Computed values

Calculations on valence-band holes in Cu2YLaO2Te2 (space group P4mm, #99) with r2SCAN + SOC yield a Seebeck coefficient at 900 K (doping 1e+18 per cm³) of 648 μV/K, a Seebeck coefficient at 900 K (doping 1e+19 per cm³) of 453 μV/K, a Seebeck coefficient at 900 K (doping 1e+20 per cm³) of 267 μV/K and a Seebeck coefficient at 900 K (doping 1e+21 per cm³) of 120 μV/K.

With r2SCAN with HSE06 band edges, we obtain for RhBi on AlGaN2(0001) (remark: this method failed its lab check) an electron barrier of 1.14 eV and a hole barrier of 3.05 eV.

With r2SCAN+rVV10, we obtain for the (112) surface of Y2Rh3AuHg2 intermetallic (space group Pmmm, #47) a surface energy of 1.47 J/m2.

Calculations on the manganese palladium arsenide MnPd6As (space group P4/mmm, #123) with r2SCAN yield a quadrupole coupling size (As) of 4.92 MHz and a highest NQR line (As) of 2.46 MHz.

Calculations on Ni6Si2P (space group P-62m, #189) with r2SCAN (remark: metallic, and in good metals electrons carry most of the heat) yield a bulk over shear modulus of 3.14, a longitudinal sound speed of 6.38 km/s, a transverse sound speed of 3.01 km/s, a mean sound speed of 3.39 km/s, a Debye temperature of 456 K and a minimum lattice thermal conductivity of 1.4 W/(m K).

With r2SCAN+rVV10, we obtain for the strontium magnesium bismuth phosphide Sr2MgBiP (space group Cmc2_1, #36) an elastic constant (C11) of 88.8 GPa, an elastic constant (C12) of 29.1 GPa, an elastic constant (C13) of 19.7 GPa, an elastic constant (C22) of 70.8 GPa, an elastic constant (C23) of 21.3 GPa and an elastic constant (C33) of 61.3 GPa.

Calculations on K2Sb2SSe3 (space group P1, #1) with GAM yield a mean electron effective mass of 0.48 m_e.

With r2SCAN+U, we obtain for the cerium niobium oxide Ce5Nb2O12 (space group C2/m, #12) a largest spin moment within a sphere of 0.97 μB.

Calculations on Sc2Mn4SiGeC2 (space group Amm2) with r2SCAN yield a density of 5.519 g/cm³, a mean distance to the nearest neighbour of 2.054 Å, a lattice constant a of 6.979 Å, a lattice constant b of 3.539 Å, a lattice constant c of 10.58 Å and a mean distance from the Mn site to its first shell of neighbours of 1.799 Å.

Calculations on C12H12CdN10O2 (space group P2_1/c, #14) with r2SCAN+rVV10 yield an energy above hull of 224 meV/atom, a cohesive energy of 4.84 eV/atom and a density of 2.07 g/cm³.

Calculations on CuGeO3 (space group P2_1/c, #14) with r2SCAN yield a rms displacement at 298 K (Cu, a) of 0.069 Å, a rms displacement at 298 K (Cu, b) of 0.084 Å, a rms displacement at 298 K (Cu, c) of 0.072 Å, a rms displacement at 298 K (Ge, a) of 0.057 Å, a rms displacement at 298 K (Ge, b) of 0.060 Å and a rms displacement at 298 K (Ge, c) of 0.056 Å.

Calculations on CeIr2 intermetallic (space group Fd-3m, #227) with r2SCAN yield a density of 15.97 g/cm³, an energy above competing phases of -96 meV/atom and a cohesive energy of 6.90 eV/atom.

Calculations on A15 IrCr3 with MS2 yield a volume of 12.0 Å³/atom. Experimentally, IrCr3 (Pm-3n) has a volume of 12.85 Å³/atom (diffraction).

With r2SCAN+rVV10, we obtain for the potassium copper uranium selenide KCuUSe4 (space group P2_1/m, #11) a nearest neighbours (Cu–Se) of 2.34 Å, a nearest neighbours (U–Se) of 2.71 Å and a nearest neighbours (K–Se) of 3.20 Å.

With r2SCAN+rVV10, we obtain for Sr2In2O5(100) on a monoclinic alumina(100) substrate a shortest distance across of 1.81 Å and an interface dipole of -0.51 eV.

With r2SCAN+rVV10, we obtain for VCsOCl4 (space group C2, #5) an energy above hull of 0.0 meV/atom, a cohesive energy of 3.90 eV/atom and a density of 3.10 g/cm³.

With r2SCAN+rVV10, we obtain for the thallium niobium sulfide Tl3NbS4 (space group P-1, #2) a formation energy of -0.77 eV/atom.

With r2SCAN, we obtain for the platinum gallium germanide Pt3Ga2Ge (space group P2_1/m, #11) a volume of 16.1 Å³/atom.

With HSE06 + SOC, we obtain for CB electrons in Mg3TeSe2 (space group Cc, #9) a highest power factor over relaxation time (300 K) of 3.6 ×10¹⁰ W/(m K² s), a highest power factor over relaxation time (600 K) of 13 ×10¹⁰ W/(m K² s) and a highest power factor over relaxation time (900 K) of 26 ×10¹⁰ W/(m K² s).

Calculations on Ag2BiGeO5 (space group P-1) with r2SCAN+rVV10 yield a volume of 14.6 Å³/atom.

With HSE06, we obtain for Co2AuSe4 (space group Fd-3m) a theoretical band gap with spin-orbit coupling of 0.00 eV.

Calculations on the calcium rhodium indium boride Ca2Rh5InB2 (space group P4/mbm, #127) with r2SCAN yield a quadrupole coupling size (In) of 145 MHz, a highest NQR line (In) of 24.2 MHz, a field gradient Vzz (B) of 0.33 ×10²¹ V/m², a field gradient's asymmetry (B) of 0.58, a quadrupole coupling size (B) of 0.323 MHz and a highest NQR line (B) of 0.170 MHz.

With r2SCAN, we obtain for Zr3Co2Al5 (space group P4/mbm) a field gradient Vzz (Co) of 0.99 ×10²¹ V/m², a field gradient's asymmetry (Co) of 0.84, a quadrupole coupling size (Co) of 10.1 MHz and a highest NQR line (Co) of 2.00 MHz.

Calculations on CeGdO2Br2 (space group P4mm) with r2SCAN+rVV10 shifted to the HSE06 gap yield an onset of direct absorption at 1 per μm of 4.07 eV, a theoretical onset above band gap of 0.69 eV, an onset of direct absorption at 10 per μm of 7.24 eV, a direct absorption at 589 nm of 0.00 per μm and an efficiency of an ideal solar cell 0.5 μm thick by direct absorption of 0.3 %.